First-principles data

monoclinic YCuSe₂ (C2/m, monoclinic), substitutional magnesium on the copper site (Mg_{Cu}), growth conditions most conducive to defect formation by r²SCAN with HSE06 band edges -> formation energy with Fermi level at valence band top (charge +1) 0.16 eV, formation energy with Fermi level at valence band top (charge 0) 2.07 eV
monoclinic Y₂TeSeF₂ (C2/m, monoclinic) by HSE06 -> calculated band gap 1.60 eV
cubic Ti₄Ni₂O (Fd3̄m, cubic), dilute Sn impurity by r2SCAN (remark: it replaces Ni) -> heat of solution at saturation 0.73 eV, change of volume 9.6 Å³ per solute atom
monoclinic TiTaC (C2/m, monoclinic) by r2SCAN -> elastic constant (C11) 346 GPa, elastic constant (C12) 73.1 GPa, elastic constant (C13) 190 GPa, elastic constant (C22) 463 GPa, elastic constant (C23) 124 GPa, elastic constant (C33) 299 GPa
hexagonal Sc₃Pd₂CuAl₃ (P6̄2m, hexagonal) by r2SCAN -> states at the Fermi level per eV per atom of its element (Sc 3d) 0.80, states at the Fermi level per eV per atom of its element (Pd 4d) 0.13, states at the Fermi level per eV per atom of its element (Cu 3d) 0.068, states at the Fermi level per eV per atom of its element (Al 3p) 0.45
orthorhombic Hf₄GaC₂ (Cmcm, orthorhombic) by r2SCAN -> interband ε2 (3 eV) 14, interband ε2 (5 eV) 8.1
LiLuF4 (I41/a), (101) surface by r2SCAN -> surface energy 0.72 J/m2
hafnium triselenide (001) deposited on tantalum(V) nitride (001) by r²SCAN+rVV10 -> work of separation 0.510 J/m², shortest distance across 2.94 Å, interface dipole -0.487 eV
CdSiAsP (Cc), In on Cd's site by HSE06 -> transition level above valence band (+1/0) 1.79 eV, transition level below conduction band (+1/0) 0.03 eV
amorphous Ta₂O₅-Al₂O₃-HfO₂-SiO₂ (molar ratio 36.7:30:21.7:11.7) by r²SCAN+rVV10 (remark: a learned potential made the glass) -> harmonic heat capacity (100 K) 0.144 J/(g K), harmonic heat capacity (150 K) 0.218 J/(g K), harmonic heat capacity (200 K) 0.278 J/(g K), harmonic heat capacity (250 K) 0.325 J/(g K), harmonic heat capacity (300 K) 0.361 J/(g K), harmonic heat capacity (400 K) 0.411 J/(g K)
cubic LaSrMg₄ (F4̄3m, cubic) by r2SCAN -> calculated band gap 0.00 eV
tetragonal ScRhGa₅ (P4/mmm, tetragonal) by r2SCAN -> superconducting gap 0.027 meV, London penetration depth 44 nm, coherence length 4600 nm, Sommerfeld coefficient with phonon enhancement 6.0 mJ/(K² mol of formula units), states of both spins at Fermi level 0.27 per eV per atom, plasma energy 5.3 eV
cubic FeGe₂ (iron digermanide) (Fm3̄m, cubic) by r2SCAN -> interband ε2 (0.5 eV) 82, interband ε2 (0.75 eV) 54, interband ε2 (1 eV) 41, interband ε2 (1.25 eV) 36, interband ε2 (1.5 eV) 32, interband ε2 (2 eV) 27
Mg3CrN3 (P63/mmc) by r2SCAN -> energy above hull 129 meV/atom, cohesive energy 4.06 eV/atom, density 3.14 g/cm³
beryllium(0001) on cobalt monosilicide (110) by r²SCAN+rVV10 -> work of separation 2.51 J/m², work of adhesion (at most twice the metal's surface energy) 2.51 J/m², contact angle 75 degrees, spacing 1.41 Å
Ba3CaAl8 (R3m) by r2SCAN -> unscreened plasma energy of free electrons 4.48 eV, least unscreened plasma energy over polarisations 4.38 eV, lowest plasmon 11.47 eV, plasmonic quality −ε1/ε2 at 633 nm 0.46, sunlight absorbed by an opaque piece 36 %, daylight through a 10 nm film 24 %
monoclinic ScMg₃Pd₆ (P2₁/m, monoclinic) by r2SCAN -> formation energy -0.74 eV/atom
AlCrS3 (Pnma) by r2SCAN -> rms displacement along one axis at 298 K (Al) 0.097 Å, rms displacement along one axis at 298 K (Cr) 0.083 Å, rms displacement along one axis at 298 K (S) 0.092 Å
crystalline Ni₃Cu gate on alumina, interfacial oxygen 7 nm⁻² by r2SCAN (remark: a learned potential made the glass; this method failed its lab check) -> effective work function 6.395 eV
tetragonal La₂MnPd₃As₄ (P4̄m2, tetragonal) by r2SCAN -> magnetic moment 0.00 μB/atom
RuB2-type osmium diboride by rMS-RPBEl -> volume 9.2 Å³/atom [lab value: volume 9.18 Å³/atom (diffraction)]
hexagonal Fr₄K₂BiSb (P6̄m2, hexagonal) by r²SCAN+rVV10 -> electron mass (in the ab plane) 0.14 m_e, electron mass (along c) 0.10 m_e
tetragonal MgCd₂ZnTe₄ (I4̄, tetragonal), missing tellurium atom (v_{Te}) by DD-RSH-CAM -> transition level above valence band (+2/0) 1.17 eV, transition level below conduction band (+2/0) 1.46 eV, transition level above valence band (0/-2) 2.31 eV, transition level below conduction band (0/-2) 0.31 eV
Ba2Zn2Sb2O (P63/mmc), at 300 K by r²SCAN+rVV10 -> lattice thermal conductivity within one 100 nm grain (a) 2.7 W/(m K), lattice thermal conductivity within one 100 nm grain (b) 2.7 W/(m K), lattice thermal conductivity within one 100 nm grain (c) 1.9 W/(m K)
bcc tungsten(110) deposited on MgAs₄(100) by r²SCAN+rVV10 (remark: this method failed a lab check: work of separation) -> work of separation 2.54 J/m²
Ba2CaWN4 (Fddd) by r²SCAN shifted to the HSE06 gap -> refractive index at long wavelengths 2.38, electronic permittivity 5.67, refractive index at 589 nm 2.52, birefringence at long wavelengths 0.068, birefringence at 589 nm 0.101, Abbe number 12
Bi2WO6 (Aea2), (011) surface, ending in O over Bi, O and O and, on the other side, ending in O over Bi by r2SCAN -> mean surface energy 0.67 J/m², mean tensile surface stress averaged over directions 0.0 N/m
HfOsWSe6 (P1), neutral Se vacancy, Se-rich by HSE06+D3 -> formation energy 3.21 eV
monoclinic C₁₆H₁₅BrN₂O₂ (Cc, monoclinic) by r²SCAN+rVV10 shifted to the HSE06 gap -> refractive index at 589 nm (at 41° from a) 1.63, refractive index at 589 nm (along b) 2.14, refractive index at 589 nm (at 33° from c) 3.15
monoclinic Ba₆Bi₃IBr₂ (C2/m, monoclinic) by PBEsol (remark: without LO-TO splitting) -> highest zone-center phonon 105 cm-1
monoclinic KAsSe₂ (Cc, monoclinic), at the r2SCAN+rVV10 geometry by G0W0 from r²SCAN, plus r²SCAN's shift by spin-orbit coupling -> calculated least direct gap 2.87 eV
KNiPO4 (Pna21) by r²SCAN+U and HSE06 (remark: signs depend on the cell's orientation) -> piezoelectric strain coefficient (d15) -2.1 pC/N, piezoelectric strain coefficient (d24) -0.7 pC/N, piezoelectric strain coefficient (d31) -0.8 pC/N, piezoelectric strain coefficient (d32) -4.0 pC/N, piezoelectric strain coefficient (d33) 5.5 pC/N